Simulation summary

Al2Ba4NaB8O18Cl3 (space group P42nm) by an estimate of Ce³⁺'s light (r2SCAN+U ΔSCF and a learned potential's force constants) → estimated ΔE_Stokes(Ce³⁺) 0.21 eV, estimated bandwidth of each component of the Ce³⁺ emission doublet at 300 K 180 meV
YAlO3 (yttrium monoaluminate) (space group P63cm) by an estimate of Ce³⁺'s light (PBEsol ΔSCF and a learned potential's force constants) → estimated ΔE_Stokes(Ce³⁺) 0.13 eV, estimated bandwidth of each component of the Ce³⁺ emission doublet at 300 K 152 meV
Lu2Si3O3N4 (space group P-421m) by an estimate of Ce³⁺'s light (PBEsol ΔSCF and a learned potential's force constants) → estimated ΔE_Stokes(Ce³⁺) 0.22 eV, estimated bandwidth of each component of the Ce³⁺ emission doublet at 300 K 205 meV
AlLaSi2S6 (space group R3) by an estimate of Ce³⁺'s light (r2SCAN+U ΔSCF and a learned potential's force constants) → estimated ΔE_Stokes(Ce³⁺) 0.18 eV, estimated bandwidth of each component of the Ce³⁺ emission doublet at 300 K 168 meV